Simulation summary

CsNaHgS2 [I-4m2] by DFT-PBEsol (remark: doubtful) -> mean electronic dielectric constant ε∞ 5.910, directionally averaged long-wavelength refractive index 2.431
CuAu-ordered Al0.5Ga0.5N, superlattice period 1 + 1 by DFT-PBEsol -> mean electronic dielectric constant ε∞ 5.186, directionally averaged long-wavelength refractive index 2.277, Δn (ne − no) -0.006; vs experiment: Al0.5Ga0.5N (alloy, P63mc): electronic permittivity 4.4 (film, in the basal plane, infrared ellipsometry)
ordered Sc0.8Ga0.2N [#71] by DFT-PBEsol (remark: doubtful) -> mean electronic dielectric constant ε∞ 10.80, directionally averaged long-wavelength refractive index 3.286
RbGaGeBr6 [P312] by DFT-PBEsol -> mean electronic dielectric constant ε∞ 3.746, directionally averaged long-wavelength refractive index 1.935
CsHgSbCl6 [P312] by DFT-PBEsol -> mean electronic dielectric constant ε∞ 3.283, directionally averaged long-wavelength refractive index 1.812, Δn (ne − no) -0.216, lowest zone-center optical phonon frequency (negative if imaginary) 17.25 1/cm
Cd4SiGeO8 [F-43m] by r²SCAN+D3(BJ) -> mean electronic dielectric constant ε∞ 4.183, directionally averaged long-wavelength refractive index 2.045, Δn (ne − no) 0.000
PdTeO4 [#15] by DFT-PBEsol (remark: doubtful) -> mean electronic dielectric constant ε∞ 6.693, directionally averaged long-wavelength refractive index 2.587
defect stannite ZnIn2Se4 by DFT-PBEsol (remark: doubtful) -> mean electronic dielectric constant ε∞ 8.283, directionally averaged long-wavelength refractive index 2.878; vs experiment: ZnIn2Se4 (I-4): electronic permittivity 6.84 (film, nanostructure, transmittance and reflectance)